Formula  Space group  System  measured  Method  Remark  Result
BN  P-6m2  -  optical gap 6.04 eV (deep-UV cryogenic micro-photoluminescence of the exciton); BN (hexagonal layered, P63/mmc): smallest direct gap 6.36 eV (film, 300 K, photocurrent excitation spectroscopy)  HSE06 hybrid DFT  -  calculated lowest direct bandgap 5.86 eV; calculated band gap with SOC 5.67 eV
C4NiTaTcW2Zr3  P4mm  -  -  DFT (PBEsol)  -  mass per unit volume 11.03 g/cc; decomposition energy ΔEd (compound minus competing phases) 86 meV per atom; DOS(EF) 0.34 per eV per atom
HgSe  Pnma  -2.25% biaxial strain in the (100) plane  -  r²SCAN+D3(BJ)  -  lowest q = 0 optical phonon frequency ν_opt (minus sign if imaginary) 15.84 1/cm
RbKBr2  R-3m  -  -  r²SCAN+rVV10  -  EFG Vzz (Rb) -0.90 ×10²¹ V/m²; Rb quadrupolar asymmetry parameter ηQ 0.00; Rb quadrupolar coupling constant CQ (absolute value) 2.92 MHz; highest Rb NQR frequency 1.46 MHz; EFG Vzz (K) 0.30 ×10²¹ V/m²; K quadrupolar asymmetry parameter ηQ 0.00
single-layer MoSe2 on an IrTe2 electrode  -  -  -  r²SCAN+rVV10 with HSE06 band edges  this method failed a lab check: a barrier's change between two contacts, against spectra  ΦBn 0.973 eV; ΦBp 0.832 eV
BaMnAlF7  C2/c  -  -  r²SCAN+U  -  cv at 298 K 0.589 J/(g K)
zinc-blende GaP  F-43m  complex formed by a tellurium atom occupying a phosphorus lattice site and interstitial hydrogen  -  r2SCAN meta-GGA  -  metastable (+/0) charge transition level above the VBM -0.12 eV
Al2Cu3Ti  P63/mmc  -  -  DFT-LDA  -  density of states N(E) averaged over approximately EF ± 0.4 eV 0.465 states/eV per atom
LaAgSe2  P21/c  -  -  r²SCAN+rVV10  -  EFG Vzz (Ag) -3.83 ×10²¹ V/m²; Ag quadrupolar asymmetry parameter ηQ 0.67; EFG Vzz (La) -6.04 ×10²¹ V/m²; La quadrupolar asymmetry parameter ηQ 0.54; La quadrupolar coupling constant CQ (absolute value) 30.1 MHz; highest La NQR frequency 6.24 MHz
Ca2Mg3H10  C2/m  -  -  r2SCAN meta-GGA  -  energy above the convex hull 41 meV per atom; crystal binding energy relative to isolated atoms 2.56 eV atom⁻¹; mass per unit volume 1.72 g/cc
(10-11)-oriented InNTi2 MAX phase surface  -  -  -  r2SCAN meta-GGA  -  γ_surf 1.69 J m-2
Ba3SiBr2  Immm  -  -  TASK  -  calculated TASK lowest direct band gap minus fundamental band gap 0.12 eV
MgCd4SSe4  R3m  on the lattice of MgZn4SSe4  -  r2SCAN meta-GGA  without LO-TO splitting  highest phonon wavenumber at q = 0 (without LO–TO splitting) 387 1/cm
Sc3GaO  Cmcm  -  -  r2SCAN meta-GGA  -  Sc root mean square displacement (1D RMSD) at 0 K 0.044 angstrom; Ga root mean square displacement (1D RMSD) at 0 K 0.043 angstrom; O root mean square displacement (1D RMSD) at 0 K 0.056 angstrom
Sb8Se9  R-3m  -  -  HSE06 hybrid DFT  -  calculated band gap with SOC 0.00 eV
Ge7Nb4Ni3  F222  -  -  r2SCAN meta-GGA  -  mass per unit volume 8.33 g/cc; decomposition energy ΔEd (compound minus competing phases) 80 meV per atom; crystal binding energy relative to isolated atoms 5.10 eV atom⁻¹; DOS(EF) 0.50 per eV per atom
RbSrVCl6  P312  -  -  r²SCAN+U+rVV10  -  effective mass of electrons 13.00 m₀
Rh5Si2Sn  I4/mcm  -  -  DFT (PBEsol)  -  total magnetic moment per atom 0.00 Bohr magnetons per atom
RbK2Ag3P2  R-3m  -  -  r²SCAN+rVV10 shifted to the HSE06 gap  -  calculated excess of the optical onset over the energy gap 0.02 eV; photon energy hν at the 10 per micron onset of direct absorption 2.31 eV; linear absorption coefficient (direct transitions, 589 nm) 5.7 per μm; ideal solar cell efficiency η (thickness L = 0.5 μm, direct absorption) 27.8 %
Cu3ScY  Cmcm  -  -  r2SCAN meta-GGA  -  occupation n_4d per Y atom 2.2; centre of gravity of the occupied Y 4d states with respect to the Fermi energy -2.41 eV; occupation n_3d per Sc atom 1.8; centre of gravity of the occupied Sc 3d states with respect to the Fermi energy -1.69 eV; occupation n_3d per Cu atom 9.7; centre of gravity of the occupied Cu 3d states with respect to the Fermi energy -3.35 eV
rutile SnO2  P42/mnm  -1.5% biaxial strain in the (100) plane  -  MACE-MPA-0 (machine-learned potential)  -  energy relative to the unstrained structure 4.482 meV per atom; average of the two in-plane principal stresses (tension taken as positive) -3.825 GPa
As2SSe2  P-1  -  -  rVV10  -  unit-cell parameter a 3.526 angstrom; lattice constant b 8.759 angstrom; unit-cell edge length c 9.438 angstrom
As2CrHf  P-3m1  -  -  DFT (PBEsol)  -  elastic Debye temperature θD 358.7 K
Ba2LiN4Re  P21/m  manganese atom occupying a lithium lattice site  -  r²SCAN with HSE06 band edges  further charges may be stable  (3+/2+) charge transition level above the VBM 0.36 eV; (3+/2+) charge transition level below the CBM 2.46 eV; (2+/+) charge transition level above the VBM 0.48 eV; (2+/+) charge transition level below the CBM 2.34 eV; (+/0) charge transition level above the VBM 2.63 eV; (+/0) charge transition level below the CBM 0.20 eV